Task: estimate the BEEF-vdW result for Sc2MnCuSi4 (Amm2) (+2.4% biaxial strain in the (001) plane).
Answer: volume per atom 15.1 A^3/atom

Task: estimate the r²SCAN result for ScHfNiSi2 (No. 12).
Answer: volume per atom 15.7 A^3/atom

Task: estimate the r2SCAN+rVV10 result for Na3Nd2PmTe6 (No. 12).
Answer: volume per atom 32.7 A^3/atom

Q: What does MS0 give for HfAuIn (No. 216)?
A: The volume per atom is 21.6 A^3/atom.

Task: estimate the GGA-PBEsol result for Ca3SnTe4 (No. 121).
Answer: volume per atom 43.3 A^3/atom

Q: What does r²SCAN give for RbTc2F11 (No. 72)?
A: The volume per atom is 17.9 A^3/atom.

Task: estimate the r²SCAN result for Sc3HfZr2N6 (C2/m).
Answer: volume per atom 11.6 A^3/atom

Q: What does HSE06+D3 give for CdI2-type HfS2?
A: The volume per atom is 21.2 A^3/atom.

Task: estimate the r²SCAN result for HgZn3Te3S (Cm).
Answer: volume per atom 27.8 A^3/atom

Task: estimate the r²SCAN result for Nb2Mo5 (No. 12).
Answer: volume per atom 16.2 A^3/atom

Task: estimate the LDA result for Ba3SnTe4 (No. 221).
Answer: volume per atom 38.5 A^3/atom

Task: estimate the r²SCAN result for CsRbK2S2 (No. 99).
Answer: volume per atom 35.0 A^3/atom

Q: What does PET-MAD-S 1.6 (machine-learned potential) give for Pb5SnTe6 (No. 12)?
A: The volume per atom is 34.7 A^3/atom.

Task: estimate the r²SCAN result for BaPt2O5 (No. 2).
Answer: volume per atom 15.4 A^3/atom

Task: estimate the r2SCAN+U result for K3NiOs2O9 (No. 164).
Answer: volume per atom 12.0 A^3/atom

Q: What does HSEsol give for PbMg3Cd8Zn4Te16 (No. 82)?
A: The volume per atom is 32.9 A^3/atom.

Task: estimate the MACE-MPA-0 (machine-learned potential) result for Fe3Pt5Ni2 (No. 10).
Answer: volume per atom 13.8 A^3/atom

Task: estimate the r2SCAN0 result for huanzalaite (MgWO4).
Answer: volume per atom 10.7 A^3/atom
Experimentally, it has a volume of 11.00 Å³/atom (diffraction).

Q: What does r²SCAN give for YbPdF6 (No. 148)?
A: The volume per atom is 14.8 A^3/atom.

Q: What does r²SCAN give for Sc4InBiO (Cmcm)?
A: The volume per atom is 20.7 A^3/atom.

Task: estimate the PET-OMat-S (machine-learned potential) result for In3VSe4 (No. 217).
Answer: volume per atom 29.2 A^3/atom

Q: What does r²SCAN give for MgIn2Ga (R3m)?
A: The volume per atom is 24.6 A^3/atom.

Q: What does BEEF-vdW give for La5Si3 (No. 140)?
A: The volume per atom is 28.0 A^3/atom.
Measurements on La5Si3 (I4/mcm) find a volume of 28.05 Å³/atom (diffraction).

Task: estimate the r2SCAN+rVV10 result for Cs5BrCl4 (No. 87).
Answer: volume per atom 42.6 A^3/atom

Task: estimate the r²SCAN result for Ti5MoGa2H2 (No. 123).
Answer: volume per atom 13.0 A^3/atom

Q: What does r2SCAN+rVV10 give for Ba3MnU2S9 (No. 164)?
A: The volume per atom is 26.0 A^3/atom.

Task: estimate the r2SCAN+D3(BJ) result for ZnSc2SnN4 (No. 82).
Answer: volume per atom 13.8 A^3/atom

Q: What does r2SCAN+U give for GaV2O5 (No. 15)?
A: The volume per atom is 11.9 A^3/atom.

Task: estimate the r²SCAN result for Mg5RhAg (P4/mmm).
Answer: volume per atom 19.6 A^3/atom

Task: estimate the GGA-PBEsol result for BaSr3Co2Pd2N2 (No. 69) (-0.5% biaxial strain in the (010) plane).
Answer: volume per atom 20.0 A^3/atom

Q: What does HSE give for ScInCaSe3 (No. 63)?
A: The volume per atom is 27.4 A^3/atom.

Task: estimate the r²SCAN result for K2(O2)F2 (P21/c).
Answer: volume per atom 19.2 A^3/atom